DFT results

Crystal & Space group & Case & Method & Remark & Result & measured \\
\hline
YMg11Pt & C2/m & - & r2SCAN & - & absorption cross section per unit volume of a small sphere in water from 400 to 700 nm 14 μm²/μm³; absorption cross section per unit volume of a small sphere in water from 700 to 1350 nm 3.6 μm²/μm³ & - \\
Nb$_2$Co$_3$Ga & P6$_3$/mmc, No. 194 & - & r2SCAN & - & Bader volume averaged over Nb sites 15.0 Å³; Bader volume averaged over Co sites 12.8 Å³; Bader volume averaged over Ga sites 14.1 Å³ & - \\
Ru5Pt & P-62m & (10-11) surface, ending in Ru over Ru, Ru, Ru and Pt & r2SCAN & - & work function φ 4.48 eV & - \\
Mo$_{0.625}$Cr$_{0.375}$Te$_2$ & P6$_3$/mmc, No. 194 & random-alloy phase & r2SCAN+rVV10 & - & heat of formation -0.25 eV/atom & - \\
CaMg$_4$Au$_2$ & P4$_2$/mnm, No. 136 & - & HSE06 & - & D(E) averaged from about 0.4 eV below to about 0.4 eV above E$_F$ 0.338 states/eV per atom & - \\
1T-TiSe2 & P-3m1 & +0.75% uniaxial strain along [1-100] & r2SCAN+D3(BJ) & - & volume 21.9 Å^3/atom & unstrained TiSe2 (P-3m1): volume = 21.80 Å³/atom (diffraction) \\
melt-quenched amorphous SbTe (atomic ratio Sb:Te = 49:51) & - & - & r2SCAN+rVV10 & a learned potential made the glass & vibrational specific heat (harmonic, T = 500 K) 0.198 kJ/(kg K); vibrational specific heat (harmonic, T = 600 K) 0.199 kJ/(kg K) & - \\
Li$_2$ZnGe & P6$_3$/mmc, No. 194 & - & HSE06 & - & calculated E$_{gap}$ 0.00 eV & - \\
KDyGe$_2$O$_6$ & C2/c, No. 15 & - & r2SCAN & 4f levels left out & formation energy relative to the convex hull 0.0 meV per atom; density ρ 5.12 g/cm^3 & - \\
HfCl2 & Fmm2 & - & HSE06+D3 & - & density ρ 6.558 g/cm^3; mean NN distance 2.558 Å; lattice parameter along the a axis 3.308 Å; b-axis length 13.35 Å; unit-cell parameter c 5.719 Å; average nearest-neighbor distance at the 6-coordinate Hf site 2.559 Å & - \\
Rh2Ta9S6 & P-62m & - & r2SCAN & - & interband imaginary permittivity ε″ at 3 eV 15; interband imaginary permittivity ε″ at 5 eV 10 & - \\
LaCoH6 & R-3m & -0.5% biaxial strain in the (0001) plane & LDA & without LO-TO splitting & ω$_{max}$(Γ) 1955 1/cm & - \\